Simulation summary

Nb<sub>2</sub>MoTaTi<sub>2</sub>C<sub>6</sub> (space group C2, #5), biaxially strained by -1% in the (001) plane by PET-MAD-S 1.6 (machine-learned potential) => volume 10.6 Å³/atom
MoNbN<sub>2</sub> (space group P-3m1, #164) by DFT (PBEsol) => volume 10.2 Å³/atom
AlIr<sub>2</sub>Sc<sub>2</sub> (space group Immm, #71) by DFT (r2SCAN) => volume 17.7 Å³/atom
Ru<sub>2</sub>TiGe (space group Fm-3m, #225) by DFT (r2SCAN) => volume 13.8 Å³/atom
Zr3GeO8 (space group I-42m) by r2SCAN+D3(BJ) => volume 10.9 Å³/atom [experiment: volume 10.91 Å³/atom (diffraction)]
MoW<sub>4</sub>Ta<sub>2</sub> (space group R-3m, #166), uniaxial strain ε = +1.6% along [0001] by rVV10 => volume 17.0 Å³/atom
FeNi5 (space group Cmmm) by EAM (force field) => volume 11.0 Å³/atom
AgSiP (space group R3m, #160) by DFT (r2SCAN) => volume 20.7 Å³/atom
CdCa<sub>3</sub>O (space group Pm-3m, #221) by DFT (r2SCAN) => volume 23.1 Å³/atom
Co<sub>2</sub>MoTi<sub>3</sub>SiGe<sub>2</sub> (space group Pm, #6) by DFT (PBEsol) => volume 13.8 Å³/atom
double perovskite InNaCs<sub>2</sub>Br<sub>6</sub> by TM => volume 33.6 Å³/atom
Pt2B (space group P4/mmm) by DFT (LDA) => volume 12.6 Å³/atom
Ga<sub>2</sub>Ni<sub>2</sub>ScSr (space group P-3m1, #164) by DFT (PBEsol) => volume 18.6 Å³/atom
Mn<sub>6</sub>Si<sub>5</sub> (space group Ibam, #72) by DFT (r2SCAN) => volume 12.3 Å³/atom
AgAlSSe (space group I-42d, #122), substitutionally disordered alloy by DFT (r2SCAN) => volume 22.8 Å³/atom
AsP3 (space group R3m) by rev-vdW-DF2 => volume 19.8 Å³/atom